First-principles data

## barium yttrium aluminum oxide Ba2YAlO5 (space group No. 11), site: Ba
an estimate of Ce³⁺'s light (r²SCAN+U ΔSCF and a learned potential's force constants) results
estimated Stokes shift of Ce³⁺: 0.80 eV
estimated width of each of Ce³⁺'s two emission bands at 300 K: 355 meV

## cesium barium strontium iodide Cs2BaSrI6 (space group No. 14)
an estimate of Ce³⁺'s light (r²SCAN+U ΔSCF and a learned potential's force constants) results
estimated Stokes shift of Ce³⁺: 0.11 eV
estimated width of each of Ce³⁺'s two emission bands at 300 K: 127 meV

## cesium sodium yttrium bromide Cs2NaYBr6 (space group No. 87)
an estimate of Ce³⁺'s light (r²SCAN+U ΔSCF and a learned potential's force constants) results
estimated Stokes shift of Ce³⁺: 0.09 eV
estimated width of each of Ce³⁺'s two emission bands at 300 K: 118 meV

## cesium sodium yttrium iodide Cs2NaYI6 (space group No. 14)
an estimate of Ce³⁺'s light (r²SCAN+U ΔSCF and a learned potential's force constants) results
estimated Stokes shift of Ce³⁺: 0.08 eV
estimated width of each of Ce³⁺'s two emission bands at 300 K: 109 meV

## KGdO2 (space group R-3m)
an estimate of Ce³⁺'s light (r²SCAN+U ΔSCF and a learned potential's force constants) results
estimated Stokes shift of Ce³⁺: 0.34 eV
estimated width of each of Ce³⁺'s two emission bands at 300 K: 252 meV

## melilite-type Gd2Be2GeO7
an estimate of Ce³⁺'s light (PBEsol ΔSCF and a learned potential's force constants) results
estimated Stokes shift of Ce³⁺: 0.15 eV
estimated width of each of Ce³⁺'s two emission bands at 300 K: 170 meV

## lithium barium aluminum nitride LiBaAl3N4 (space group No. 8)
an estimate of Ce³⁺'s light (PBEsol ΔSCF and a learned potential's force constants) results
estimated Stokes shift of Ce³⁺: 0.11 eV
estimated width of each of Ce³⁺'s two emission bands at 300 K: 145 meV

## NaY3SiS7 (space group P63)
an estimate of Ce³⁺'s light (PBEsol ΔSCF and a learned potential's force constants) results
estimated Stokes shift of Ce³⁺: 0.22 eV
estimated width of each of Ce³⁺'s two emission bands at 300 K: 185 meV

## Li3GdI6 (space group C2/m)
an estimate of Ce³⁺'s light (r²SCAN+U ΔSCF and a learned potential's force constants) results
estimated Stokes shift of Ce³⁺: 0.08 eV
estimated width of each of Ce³⁺'s two emission bands at 300 K: 109 meV

## double perovskite Ba2LuSbO6
an estimate of Ce³⁺'s light (PBEsol ΔSCF and a learned potential's force constants) results
estimated Stokes shift of Ce³⁺: 0.22 eV
estimated width of each of Ce³⁺'s two emission bands at 300 K: 236 meV

## lanthanum aluminum oxide La2Al4O9 (space group No. 55)
an estimate of Ce³⁺'s light (r²SCAN+U ΔSCF and a learned potential's force constants) results
estimated Stokes shift of Ce³⁺: 0.60 eV
estimated width of each of Ce³⁺'s two emission bands at 300 K: 346 meV